Q: What does r2SCAN+rVV10 give for RbYSe2 (space group P6_3/mmc, #194)?
A: The mean atomic volume is 30.1 Å³ per atom.

Q: What does DFT-r2SCAN give for half-Heusler TiFeSb?
A: The mean atomic volume is 18.0 Å³ per atom.

Q: What does DFT-PBEsol give for Fe2Rh8Zn2SnPb3 (space group I4/mmm, #139)?
A: The mean atomic volume is 15.3 Å³ per atom.

Q: What does SevenNet-0+D3(BJ) (machine-learned potential) give for Na4UO5 (space group I4/m, #87)?
A: The mean atomic volume is 13.0 Å³ per atom.

Task: estimate the GFN1-xTB (tight binding) result for Si7C5Ge2 (space group R3m, #160).
Answer: mean atomic volume 14.8 Å³ per atom

Q: What does r2SCAN+U+rVV10 give for NiZrF7 (space group P21)?
A: The mean atomic volume is 12.0 Å³ per atom.

Q: What does DFT-r2SCAN give for CaBi2(O2)(PO4)2 (space group Fdd2, #43)?
A: The mean atomic volume is 14.3 Å³ per atom.

Task: estimate the PET-MAD-S 1.6 (machine-learned potential) result for LaMg6Al2 (space group P4/mmm, #123).
Answer: mean atomic volume 23.4 Å³ per atom

Task: estimate the r2SCAN+U result for NaBi2NbO6 (space group Pa-3, #205).
Answer: mean atomic volume 15.8 Å³ per atom

Q: What does DFT-r2SCAN give for Pd6InAs (space group P4/mmm, #123)?
A: The mean atomic volume is 15.5 Å³ per atom.

Q: What does DFT-PBEsol give for Cu2HgIn2Se5 (space group Cm, #8)?
A: The mean atomic volume is 25.0 Å³ per atom.

Task: estimate the DFT-r2SCAN result for MnFe3PdNi5 (space group Pmm2, #25) (remark: doubtful: it relaxed to a cell whose proportions differ from the given one's by over 8%).
Answer: mean atomic volume 11.8 Å³ per atom

Task: estimate the DFT-r2SCAN result for La2PtZn2 (space group C2/m, #12).
Answer: mean atomic volume 24.7 Å³ per atom

Q: What does DFT-r2SCAN give for TiNb11 (space group P2/m, #10)?
A: The mean atomic volume is 17.9 Å³ per atom.

Q: What does DFT-r2SCAN give for Ba2Ag2TeSeF2 (space group P4mm, #99)?
A: The mean atomic volume is 23.8 Å³ per atom.

Q: What does DFT-PBEsol give for Nb3CoMo4 (space group P4/mmm, #123)?
A: The mean atomic volume is 15.5 Å³ per atom.

Task: estimate the r2SCAN+rVV10 result for CH5N5O6PbS (space group P-1, #2).
Answer: mean atomic volume 11.4 Å³ per atom

In experiments on unstrained BaSi2 (P-3m1), the volume is 25.20 Å³/atom (diffraction).
Task: estimate the WC result for EuGe2-type BaSi2 (under uniaxial strain of -1.2% in the [0001] direction).
Answer: mean atomic volume 24.5 Å³ per atom

Task: estimate the r2SCAN+rVV10 result for V2SeS3 (space group Pm, #6).
Answer: mean atomic volume 18.3 Å³ per atom

Task: estimate the DFT-HSE06 result for NiPt5Cu4Ga2 (space group C2/m, #12).
Answer: mean atomic volume 13.5 Å³ per atom

Task: estimate the SevenNet-0 (machine-learned potential) result for SrCdIn (space group Imm2, #44).
Answer: mean atomic volume 30.0 Å³ per atom

Task: estimate the DFT-r2SCAN result for Ti3Si (space group Pm-3m, #221).
Answer: mean atomic volume 15.5 Å³ per atom

Task: estimate the DFT-r2SCAN result for Mg3Rh2CuIn3 (space group P-62m, #189).
Answer: mean atomic volume 17.8 Å³ per atom

Task: estimate the DFT-r2SCAN result for LaWC2 (space group Pnma, #62).
Answer: mean atomic volume 15.0 Å³ per atom

Task: estimate the DFT-r2SCAN result for Tl2PbTa2O7 (space group I4/mmm).
Answer: mean atomic volume 15.3 Å³ per atom

Q: What does DFT-r2SCAN give for CaMgPuO6 (space group P-31c, #163)?
A: The mean atomic volume is 13.5 Å³ per atom.

Q: What does PET-OMAD-S+D3(BJ) (machine-learned potential) give for BeZnTe2 (space group I-42d, #122)?
A: The mean atomic volume is 23.9 Å³ per atom.

Experimentally, Ba3Lu4O9 (R3) has a volume of 16.24 Å³/atom (diffraction).
Q: What does DFT-r2SCAN give for Ba3Lu4O9 (space group R32, #155)?
A: The mean atomic volume is 16.2 Å³ per atom.

Task: estimate the rev-vdW-DF2 result for Li2IrBr2Cl4 (space group P-1, #2).
Answer: mean atomic volume 21.7 Å³ per atom

Q: What does MS2 give for BaAuGa2Si (space group I4mm, #107)?
A: The mean atomic volume is 21.7 Å³ per atom.

Q: What does DFT-r2SCAN give for Cu3AuAl2 (space group I4_1/amd, #141)?
A: The mean atomic volume is 13.4 Å³ per atom.

Task: estimate the r2SCAN+U result for Tl2Np3TeO12 (space group P-1, #2).
Answer: mean atomic volume 19.0 Å³ per atom